Simulation summary

Task: estimate the r²SCAN result for rock-salt LaN.
Answer: crystallographic density Dx 6.80 g/cm3, ΔE vs. competing phases 12 meV per atom and crystal binding energy relative to isolated atoms 5.88 eV/atom
Experimentally, it has a density of 6.73 g/cm³ (cubic, 298 K) and a cohesive energy of 1205 kJ/mol (heats of formation).

Q: What does HSE06 give for AsCa6Cl3P2 (C2/m, monoclinic)?
A: The calculated min. direct gap is 2.41 eV and the calculated band gap with SOC is 2.12 eV.

Task: estimate the r²SCAN result for Cr20KS32 (C2/m, monoclinic).
Answer: heat of formation -1.0 eV/atom

Task: estimate the r2SCAN+U result for Co3La4O9 (Pnma, orthorhombic).
Answer: calculated band gap Eg 2.5 eV

Q: What does r²SCAN give for O10Sn3Ti2 (Cmm2, orthorhombic) (T = 600 K)?
A: The frequency at 50% cumulative lattice thermal conductivity is 98 cm^-1 and the frequency at 90% cumulative lattice thermal conductivity is 270 cm^-1.

Task: estimate the HSE06 result for CsSbSe3 (Immm, orthorhombic).
Answer: calculated band gap Eg 1.3 eV

Q: What does r2SCAN+rVV10 give for Na3Tm2SbTe6 (C2/m)?
A: The electron effective mass at 19° from the normal to the bc plane is 0.76 m_0, the electron effective mass in a direction tilted 19 degrees from the c axis is 1.1 m_0 and the effective mass of electrons along the crystallographic b axis is 1.1 m_0.

Task: estimate the HSE06 result for CuScSe2 (I-42d, tetragonal).
Answer: V/N 25 A^3/atom

Q: What does B3LYP give for Mg2BN2I (C2/c)?
A: The softest optical mode frequency at q = 0 (negative if unstable) is 64.01 cm^-1.

Task: estimate the HSE06 result for SnTe4 (I41/a).
Answer: calculated band gap Eg 0.0 eV

Q: What does r2SCAN+rVV10 give for MnRbSbSe3 (Cmc21, orthorhombic)?
A: The average Bader volume per Rb atom is 28.6 Å³, the average Bader volume per Mn atom is 14.5 Å³, the average Bader volume per Sb atom is 22.3 Å³ and the average Bader volume per Se atom is 36.2 Å³.

Task: estimate the r²SCAN result for AgScSe2 (P212121, orthorhombic) (T = 300 K).
Answer: frequency at 50% cumulative lattice thermal conductivity 31 cm^-1 and frequency at 90% cumulative lattice thermal conductivity 211 cm^-1

Q: What does r2SCAN+rVV10 give for the BaAu2P4(011) [Fddd]/InGaO3(10-10) [P63/mmc] interface?
A: The ideal work of separation (W_sep) is 0.96 J/m^2, the d_min (film–substrate) is 1.63 Å and the interface dipole Δ is 0.61 eV.

Q: What does r²SCAN give for Au5Cu4Ga (P4/mmm, tetragonal)?
A: The heat of formation is 0.0 eV/atom.

Q: What does r2SCAN+rVV10 with independent particles and HSE06's gap give for Al2Ca3O6 (R-3, rhombohedral)?
A: The Abbe number is 45.8, the polarization anisotropy of the absorption onset is 0.07 eV, the high-frequency dielectric constant ε∞ in the independent-particle approximation is 2.90, the photovoltaic efficiency limit for an absorber thickness of 500 nm is 0.0 % and the abs. coeff. (589 nm) is 0.00 per μm.

Task: estimate the PBEsol+DMFT result for Ga5Mn2Ti (I4/mmm, tetragonal).
Answer: largest lasting magnetic moment of any d shell in the paramagnetic regime 2.720 μ_B and maximum instantaneous local moment of a d shell 3.087 μ_B

Q: What does r²SCAN give for Ba3Ga2Pd7 (R-3m, rhombohedral)?
A: The volume-normalized absorption cross section of a small nanosphere in water (400–700 nm) is 17 μm²/μm³ and the volume-normalized absorption cross section of a small nanosphere in water (700–1350 nm) is 6.9 μm²/μm³.

Task: estimate the HSE06 result for FrO8SbV2 (P-3, trigonal).
Answer: calculated band gap Eg 4.5 eV

Task: estimate the r²SCAN result for the (201) surface of Sc2Ni2In (P4/mbm) (ending in Ni over Sc).
Answer: work function φ 3.8 eV

Task: estimate the r2SCAN+rVV10 result for S2Ta (Pmma, orthorhombic).
Answer: magnetization M 0.0 μB/atom

Q: What does PBEsol+DMFT at 600 K with a fixed double counting give for CMn3Zn (Pm-3m, cubic)?
A: The magnetic-ion character at the poorer band edge in DMFT, set to 0 if gapless or if a wide band determines the gap is 0.00 % and the DMFT lasting moment m averaged over the Mn sites is 2.71 μ_B.

Task: estimate the r²SCAN result for B2BeC2 (Pmmn, orthorhombic).
Answer: modulus of rigidity (G) 163 GPa and E-modulus 386 GPa

Q: What does r²SCAN give for Li4CdN2 (C2/m) (+2.4% biaxial strain in the (0001) plane, other dimensions held) (remark: doubtful)?
A: The electron effective mass is 0.62 m_0.

Task: estimate the r²SCAN result for O3Y2 (R-3c, rhombohedral).
Answer: V/N 15 A^3/atom
Experimentally, O3Y2 (Ia-3) has a volume of 15.07 Å³/atom (298 K, diffraction).